Simulation summary

compound, space group, system, theory, remark, computed bandgap energy [eV], lab value
AuScSi, "P-62m, No. 189", -, HSE06, -, 0.00, -
Hf2NbGa2, P4/mbm, on the lattice of Ta2NbGa2, BLYP, -, 0.00, -
In2S51Sn25, "P3, No. 143", -, HSE06+D3, -, 0.60, -
AgHf2NZr, "P4/mmm, No. 123", -, r²SCAN, -, 0.00, -
Cs2NaFeCl6 double perovskite, Fm-3m, "(110) surface, 7.3 Å film", r²SCAN, -, 1.68, "Cs2NaFeCl6 (Fm-3m): optical gap 2.1 eV (roughly, at room temperature, by optical absorption and photoluminescence, on a single crystal)"
PuBr2, P-3m1, -, r2SCAN+rVV10, -, 0.00, -
Al2NiTi, "Cmcm, No. 63", using the ScNiAl2 cell parameters, LDA, -, 0.00, -
AgGeS4Sn, "Imma, No. 74", -, HSE06, -, 0.00, -
Se8Sn3Te, "R-3m, No. 166", +2.25% [11-20]/[0001] shear strain, HISS, doubtful, 0.39, -
LaSbSn2, "P4/mmm, No. 123", -, HSE06, -, 0.00, -
MnCoPd2Fe8, I4mm, -, PBEsol, -, 0.00, -
GePt31S32, "Cm, No. 8", -, r2SCANh, -, 0.84, -
Li7CmO6, "P1, No. 1", -, HSE06, -, 1.32, -
B4C (boron carbide), "Cm, No. 8", -, HSE06, -, 3.79, B4C (R-3m): band gap 2.09 eV (optical measurements)
Hg3S4Tl2, "C2/c, No. 15", structure from r2SCAN with the rVV10 vdW correction, G₀W₀@r2SCAN, -, 2.48, optical gap 2.05 eV (at an unstated temperature)
Y2PdNiAl4, Amm2, -, HSE06, -, 0.00, -
antifluorite dicalcium germanide, -, -, r2SCAN+rVV10, -, 0.79, -
C10H18Cl4N4O2W, "C2/c, No. 15", -, r2SCAN+rVV10, -, 0.62, -
GeMg2Rh, "P63/mmc, No. 194", -, r²SCAN, -, 0.00, -
stannite-type copper cadmium tin sulfide, -, +3.6% uniaxial strain parallel to [100], HSE06, -, 1.13, unstrained Cu2CdSnS4 (I-42m): band gap 1.38 eV
O5Sn2W, "P21/c, No. 14", -, HSE06, -, 2.86, -
ε-iron(III) oxide, -, -, HSE06, -, 3.23, "Fe2O3 (Pna21): band gap 2.1 eV (film, Tauc plot)"
CuTi2Te4, C2/m, -, vdW-DF-C09, -, 0.00, -
CaO6WZr, "P312, No. 149", -, LDA, -, 3.24, -